Computed values

zinc monoxide (space group P3m1, trigonal), +2.4% (0001) biaxial strain by HSE06 -> calculated E_g 2.3 eV; vs measured: unstrained ZnO (P63mc): band gap = 3.4 eV (298 K)
LaCo12B6 (space group R-3m, rhombohedral) by r²SCAN -> logarithmic volume derivative of the magnetic moment 1.60, hydrostatic bulk modulus 212 GPa
BaMgPtGe2 (space group I-4m2, tetragonal) by r²SCAN -> DOS(E_F) 0.35 per eV per atom
SrAg4P2 (space group R-3m, rhombohedral) by r²SCAN -> plasma frequency 1.17 eV, square root of the mean-square Fermi velocity 3.83 ×10⁵ m/s, λ × ρ_0 146 ×10⁻¹⁶ Ω m², lowest free-carrier plasma energy 1.11 eV, plasma frequency along the direction where it is highest 1.21 eV, product of bulk resistivity and mean free path (ρ_0λ) along the optimal axis 131 ×10⁻¹⁶ Ω m²
lead disulfide (space group P-3m1, trigonal) by r²SCAN+rVV10 -> shear modulus of elasticity 15 GPa, elastic modulus (E) 39 GPa
stannite Ag2CdSnSe4 by r²SCAN+SOC (remark: The undoped crystal's own electrons and holes change the coefficient by 10 μV/K or more up to 10¹⁸ per cm³ at 300 K, up to 10¹⁹ at 600 K and up to 10²⁰ at 900 K, and the second set's often at heavier doping and lower temperature too. Those values, of which some even have their sign reversed, hang on the gap, and on giving electrons and holes the same relaxation time. r2SCAN usually makes a gap too narrow. HSE06 gives these bands a gap of 0.65 eV) -> electrical conductivity per relaxation time σ/τ of the undoped material at 300 K 0.079 ×10¹⁸ per Ω m s, electrical conductivity per relaxation time σ/τ of the undoped material at 600 K 0.67 ×10¹⁸ per Ω m s, electrical conductivity per relaxation time σ/τ of the undoped material at 900 K 1.8 ×10¹⁸ per Ω m s
HfNbSi2P2 (space group P4mm, tetragonal) by r²SCAN -> interband contribution to ε_2 at 0.5 eV 30, interband contribution to ε_2 at 0.75 eV 17, interband contribution to ε_2 at 1 eV 17, interband contribution to ε_2 at 1.25 eV 15, interband contribution to ε_2 at 1.5 eV 14, interband contribution to ε_2 at 2 eV 13
Fr2CaBr2Cl2 (space group I4/mmm, tetragonal) by r²SCAN+rVV10 -> energy above hull (E_hull) 0.0 meV atom⁻¹, theoretical density 4.50 g/cc, formation energy with SOC -2.379 eV per atom
SnMoSe5 (space group P1, triclinic) by r²SCAN+rVV10 -> theoretical density 5.80 g/cc, decomposition energy (negative if stable) 28 meV atom⁻¹, E_coh 3.77 eV per atom
ZnIr2W2O10 (space group P42/mnm) by B3LYP -> calculated E_g 2.1 eV
In4SiGe3O14 (space group P1, triclinic) by MACE-MPA-0+D3(BJ) (machine-learned potential) -> elastic Debye temperature θ_D 430.1 K
Sc7SbS5 (space group Cmcm, orthorhombic) by r²SCAN -> shear modulus of elasticity 49.7 GPa, elastic modulus (E) 128 GPa, Poisson ratio 0.28, theoretical density 4.00 g/cc, hydrostatic bulk modulus 98.1 GPa, universal elastic anisotropy index 0.41
hexagonal zirconium(II) oxide (space group P-62m, hexagonal), pressure: 20 GPa by r²SCAN -> lattice parameter a 5.132 Å, unit-cell parameter c 3.128 Å, theoretical density 7.488 g/cc, average nearest-neighbour interatomic distance 2.139 Å, distance from zirconium to the closest atom in its first coordination shell 2.107 Å, maximum distance from Zr to its first-shell neighbors 2.202 Å
α-trisilicon tetranitride, substitutional B impurity at the N site, crystallographic site 2a located at 0, 0, 0.29 by DD-RSH-CAM -> (-1/-2) double acceptor level above the valence band 5.67 eV, (-1/-2) double acceptor level below the conduction band 1.62 eV
P63/mmc Mg(0001) on P21/c LaTaO4(100) by r²SCAN+rVV10 -> shortest film–substrate distance 2.04 Å, interface dipole (ID) 1.56 eV
Sb2Se3 (space group Pnma) by HSE06+D3 -> calculated E_g 1.4 eV; vs measured: band gap = 1.18 eV (298 K)
tetragonal ZrSiS(001)/rhombohedral NaInS2(10-14) by r²SCAN+rVV10 (remark: this method failed a lab check: work of separation) -> W_sep 0.32 J m-2
amorphous Zr57Mg29La14 oxynitride with 50% N by r²SCAN+rVV10 (remark: a learned potential made the glass) -> k_min(300 K) in the Cahill-Pohl model 0.99 W/(m·K), Cahill minimum lattice thermal conductivity κ_min at high temperature 1.1 W/(m·K), longitudinal speed of sound 5.81 km/s, transverse sound velocity 2.98 km/s
Zn4B6O12S (space group I-43m, cubic), electrons in the conduction band by HSE06+SOC -> Seebeck coefficient at 900 K and a carrier concentration of 1e+18 cm⁻³ -552 μV/K, Seebeck coefficient at 900 K and a carrier concentration of 1e+19 cm⁻³ -355 μV/K, Seebeck coefficient at 900 K and a carrier concentration of 1e+20 cm⁻³ -171 μV/K
Ca2ScTaO6 (space group P21/c, monoclinic), electrons in the conduction band by r²SCAN+SOC -> maximum power factor divided by relaxation time at 300 K with a Seebeck coefficient magnitude of at least 100 μV/K 14 ×10¹⁰ W/(m K² s)
Bi4FeS7 (space group C2/m, monoclinic) by r²SCAN -> largest spin magnetic moment in an atom-centered sphere 3.38 Bohr magnetons; vs measured: ordered moment = 4.39 μB (monoclinic C2/m, for Fe, 6 K, neutron powder diffraction)
CaTbScO4 (space group P212121) by r²SCAN -> theoretical density 5.43 g/cc, decomposition energy (negative if stable) 45 meV atom⁻¹
monoclinic gallium monotelluride (space group C2/m, monoclinic), 300 K by r²SCAN+rVV10 -> phononic part of the thermal conductivity 5.4 W/(m·K), lattice thermal conductivity κ_l in the absence of isotopic disorder 5.5 W/(m·K), phonon thermal conductivity κ_ph in grains of size 100 nm 2.9 W/(m·K), phonon thermal diffusivity D_ph 4.1 mm²/s, C_V/V 1.30 MJ/(m³ K), heat-capacity-weighted anharmonic phonon linewidth as a percentage of frequency 0.81; vs measured: thermal conductivity = 8 W/(m K) (single crystal, 300 K, laser flash)
UCoAs2 (space group P4/nmm, tetragonal) by r²SCAN -> elastic stiffness C11 191 GPa, elastic stiffness C12 56.6 GPa, elastic stiffness C13 72.0 GPa, elastic stiffness C33 157 GPa, elastic stiffness C44 75.1 GPa, elastic stiffness C66 70.0 GPa